DFT results

formula  space group  case  functional  remark  calculated band gap [eV]  experiment
BiHg$_{2}$F$_{5}$  Amm2  -  optB86b-vdW  -  2.73  -
KSbF$_{6}$  Fm-3m  -  GW (G0W0@r²SCAN)  -  11.52  -
K$_{4}$BeBi$_{2}$  R-3m  -  HSE06  -  1.11  -
ordered Ga$_{0.8}$Al$_{0.2}$As  Cm  (11-20) facet, t$_{film}$ = 8.1 Å  PBEsol  -  0.95  Ga0.8Al0.2As (alloy, F-43m): band gap 1.76 eV (film, low temperature, -400 mV bias, photocurrent onset)
Pd$_{5}$HgSe  P4/mmm  -  PBE  -  0.00  -
Li$_{2}$CuPb  F-43m  -  rVV10  -  0.00  -
orthorhombic GeSe  -  +2% equibiaxial strain in (100), other strain components zero  HSE06@PBE  -  1.48  unstrained GeSe (Pnma): band gap 1.13 eV (single crystal, room-temperature absorption)
Dy$_{5}$Ir$_{6}$Sb$_{6}$  Im-3m  -  PBE  4f levels left out  0.00  -
α-CsCl  -  -  HSE06  -  6.61  band gap 8.3 eV
ZnSe  -  start: r²SCAN  GW (G0W0@r²SCAN)  -  2.84  band gap 2.69 eV (bulk, UV-Vis absorption)
Mg$_{2}$SiO$_{4}$  Fd-3m  -  RPBE  -  4.41  Mg2SiO4 (forsterite, Pnma): band gap 8.4 eV (single crystal)
B2 YTl  -  -  LAK  -  0.00  -
CsMg$_{2}$InF$_{6}$  Fm-3m  -  r²SCAN+rVV10  -  4.36  -
MnTcO$_{3}$  R32  -  HSE06  -  2.56  -
half-Heusler HfPtGe  -  -  LDA  -  1.22  -
Pb$_{3}$SnS$_{4}$  P4/mmm  -  HSE06  -  0.21  -